First-principles data

With r2SCAN, we obtain for orthorhombic CoFePtV (Pmmm, No. 47) a stiffness matrix element C44 of 163 GPa, a stiffness matrix element C55 of 164 GPa and a stiffness matrix element C66 of 147 GPa.

With r2SCAN+rVV10, we obtain for monoclinic S2Sr (C2/c, No. 15) a stiffness matrix element C46 of 6.2 GPa.

With r2SCAN+rVV10 and r2SCAN, we obtain for monoclinic AlGaMgSe2Te2 (C2, No. 5) a stiffness matrix element C44 of 29.7 GPa, a stiffness matrix element C55 of 15.2 GPa, a stiffness matrix element C66 of 27.9 GPa, a stiffness matrix element C15 of -1.9 GPa, a stiffness matrix element C25 of -0.5 GPa and a stiffness matrix element C35 of 1.3 GPa.

With r2SCAN, we obtain for monoclinic NiPtZr2 (P21/m, No. 11) a stiffness matrix element C46 of 1.1 GPa.

Calculations on tetragonal AgGaIn4Se8 (P-42m, No. 111) with r2SCAN+rVV10 yield a stiffness matrix element C11 of 50.6 GPa, a stiffness matrix element C12 of 31.7 GPa, a stiffness matrix element C13 of 25.9 GPa, a stiffness matrix element C33 of 41.3 GPa, a stiffness matrix element C44 of 18.8 GPa and a stiffness matrix element C66 of 26.7 GPa.

Calculations on hexagonal Al3Co2Y (P6/mmm, No. 191) with r2SCAN yield a stiffness matrix element C11 of 202 GPa, a stiffness matrix element C12 of 61.9 GPa, a stiffness matrix element C13 of 70.4 GPa, a stiffness matrix element C33 of 240 GPa and a stiffness matrix element C44 of 78.0 GPa.

Calculations on tetragonal CaN4Si2Zn (I-4, No. 82) with r2SCAN yield a stiffness matrix element C16 of 3.3 GPa.

With r2SCAN, we obtain for La2O3-type N3U2 a stiffness matrix element C11 of 371 GPa, a stiffness matrix element C12 of 171 GPa, a stiffness matrix element C13 of 133 GPa, a stiffness matrix element C33 of 246 GPa, a stiffness matrix element C44 of 122 GPa and a stiffness matrix element C14 of 41.6 GPa.

With r2SCAN+rVV10, we obtain for orthorhombic Ga2Se3 a stiffness matrix element C44 of 30.1 GPa, a stiffness matrix element C55 of 29.5 GPa and a stiffness matrix element C66 of 11.1 GPa.

With r2SCAN+rVV10, we obtain for monoclinic Bi2Se7Sn4 (C2/m, No. 12) a stiffness matrix element C46 of -0.3 GPa.

Calculations on monoclinic La4SeSnTe2 (P2/m, No. 10) with r2SCAN+rVV10 yield a stiffness matrix element C46 of 22.7 GPa.

Calculations on orthorhombic Na3OPS3 (Cmc21, No. 36) with r2SCAN yield a stiffness matrix element C44 of 12.6 GPa, a stiffness matrix element C55 of 16.3 GPa and a stiffness matrix element C66 of 8.6 GPa.

With r2SCAN, we obtain for rhombohedral F2La2OSe (R-3m, No. 166) a stiffness matrix element C11 of 170 GPa, a stiffness matrix element C12 of 78.8 GPa, a stiffness matrix element C13 of 55.3 GPa, a stiffness matrix element C33 of 161 GPa, a stiffness matrix element C44 of 45.1 GPa and a stiffness matrix element C14 of 6.3 GPa.

Calculations on MgZn2-type TiZn2 with r2SCAN yield a stiffness matrix element C11 of 225 GPa, a stiffness matrix element C12 of 63.7 GPa, a stiffness matrix element C13 of 65.7 GPa, a stiffness matrix element C33 of 223 GPa and a stiffness matrix element C44 of 75.5 GPa.

Calculations on triclinic C26H42N4 (P-1, No. 2) with r2SCAN+rVV10 yield a stiffness matrix element C45 of -1.7 GPa, a stiffness matrix element C46 of -1.0 GPa and a stiffness matrix element C56 of 0.6 GPa.

With r2SCAN, we obtain for Zn2(AsO4)(OH) (P-1) a stiffness matrix element C45 of 6.4 GPa, a stiffness matrix element C46 of 13.4 GPa and a stiffness matrix element C56 of -0.6 GPa.

Calculations on monoclinic C12H10Br2FeN2O6 (P21/c, No. 14) with r2SCAN+rVV10 yield a stiffness matrix element C44 of 10.7 GPa, a stiffness matrix element C55 of 8.3 GPa, a stiffness matrix element C66 of 17.4 GPa, a stiffness matrix element C15 of 7.4 GPa, a stiffness matrix element C25 of 5.9 GPa and a stiffness matrix element C35 of 2.4 GPa.

With r2SCAN, we obtain for tetragonal Al5Fe3 (P4/mmm, No. 123) a stiffness matrix element C11 of 225 GPa, a stiffness matrix element C12 of 63.7 GPa, a stiffness matrix element C13 of 81.8 GPa, a stiffness matrix element C33 of 217 GPa, a stiffness matrix element C44 of 145 GPa and a stiffness matrix element C66 of 117 GPa.

With r2SCAN+U, we obtain for monoclinic Li2MnO8S2 a stiffness matrix element C11 of 91.1 GPa, a stiffness matrix element C12 of 39.1 GPa, a stiffness matrix element C13 of 28.3 GPa, a stiffness matrix element C22 of 85.7 GPa, a stiffness matrix element C23 of 33.1 GPa and a stiffness matrix element C33 of 64.8 GPa.

With r2SCAN+U, we obtain for triclinic K4Ni3O6 (P1, No. 1) a stiffness matrix element C11 of 60.3 GPa, a stiffness matrix element C12 of 39.6 GPa, a stiffness matrix element C13 of 21.1 GPa, a stiffness matrix element C22 of 70.8 GPa, a stiffness matrix element C23 of 12.7 GPa and a stiffness matrix element C33 of 102 GPa.

With r2SCAN, we obtain for Ba4SrSn5O15 (P4/mmm) a stiffness matrix element C11 of 298 GPa, a stiffness matrix element C12 of 92.0 GPa, a stiffness matrix element C13 of 90.8 GPa, a stiffness matrix element C33 of 298 GPa, a stiffness matrix element C44 of 101 GPa and a stiffness matrix element C66 of 102 GPa.

With r2SCAN+rVV10, we obtain for tetragonal Ag2CdSe4Si (I-42m, No. 121) a stiffness matrix element C11 of 68.9 GPa, a stiffness matrix element C12 of 52.0 GPa, a stiffness matrix element C13 of 50.9 GPa, a stiffness matrix element C33 of 71.9 GPa, a stiffness matrix element C44 of 13.5 GPa and a stiffness matrix element C66 of 20.9 GPa.

With r2SCAN+rVV10 and r2SCAN, we obtain for Ag2GaAlSe4 (I-4) a stiffness matrix element C11 of 80.4 GPa, a stiffness matrix element C12 of 54.8 GPa, a stiffness matrix element C13 of 54.4 GPa, a stiffness matrix element C33 of 69.4 GPa, a stiffness matrix element C44 of 15.6 GPa and a stiffness matrix element C66 of 26.0 GPa.

With r2SCAN+U, we obtain for monoclinic CMnO3 (P2/c, No. 13) a stiffness matrix element C44 of 27.4 GPa, a stiffness matrix element C55 of 41.5 GPa, a stiffness matrix element C66 of 56.6 GPa, a stiffness matrix element C15 of 14.1 GPa, a stiffness matrix element C25 of 4.8 GPa and a stiffness matrix element C35 of 27.4 GPa.

With r2SCAN, we obtain for tetragonal Bi2BrGdO4 (P4/mmm, No. 123) a stiffness matrix element C11 of 169 GPa, a stiffness matrix element C12 of 88.3 GPa, a stiffness matrix element C13 of 32.1 GPa, a stiffness matrix element C33 of 82.2 GPa, a stiffness matrix element C44 of 25.0 GPa and a stiffness matrix element C66 of 83.1 GPa.

With r2SCAN+rVV10, we obtain for orthorhombic La4P5Sr (Immm, No. 71) a stiffness matrix element C11 of 113 GPa, a stiffness matrix element C12 of 32.7 GPa, a stiffness matrix element C13 of 64.7 GPa, a stiffness matrix element C22 of 144 GPa, a stiffness matrix element C23 of 33.2 GPa and a stiffness matrix element C33 of 111 GPa.

With r2SCAN, we obtain for orthorhombic B6Lu2Ni3 (Cmmm, No. 65) a stiffness matrix element C44 of 154 GPa, a stiffness matrix element C55 of 170 GPa and a stiffness matrix element C66 of 146 GPa.

With r2SCAN, we obtain for orthorhombic Ni6YZn6 (Immm, No. 71) a stiffness matrix element C44 of 36.3 GPa, a stiffness matrix element C55 of 56.5 GPa and a stiffness matrix element C66 of 41.4 GPa.

Calculations on Fe6Zn2CN (C2/m) with r2SCAN yield a stiffness matrix element C11 of 253 GPa, a stiffness matrix element C12 of 121 GPa, a stiffness matrix element C13 of 94.2 GPa, a stiffness matrix element C22 of 298 GPa, a stiffness matrix element C23 of 97.8 GPa and a stiffness matrix element C33 of 311 GPa.

When CdF3Rb (Pm-3m) is measured, the C11 is 109.6 GPa, the C12 is 37.3 GPa and the C44 is 20.4 GPa. With r2SCAN, we obtain for cubic perovskite CdF3Rb a stiffness matrix element C11 of 125 GPa, a stiffness matrix element C12 of 36.2 GPa and a stiffness matrix element C44 of 18.4 GPa.

With r2SCAN, we obtain for hexagonal BaPd3Pt2 (P6/mmm, No. 191) a stiffness matrix element C11 of 155 GPa, a stiffness matrix element C12 of 91.0 GPa, a stiffness matrix element C13 of 107 GPa, a stiffness matrix element C33 of 260 GPa and a stiffness matrix element C44 of 62.2 GPa.

With r2SCAN+rVV10, we obtain for rhombohedral CI12Zr6 (R-3, No. 148) a stiffness matrix element C11 of 48.9 GPa, a stiffness matrix element C12 of 11.7 GPa, a stiffness matrix element C13 of 8.1 GPa, a stiffness matrix element C33 of 37.1 GPa, a stiffness matrix element C44 of 13.8 GPa and a stiffness matrix element C14 of -0.6 GPa.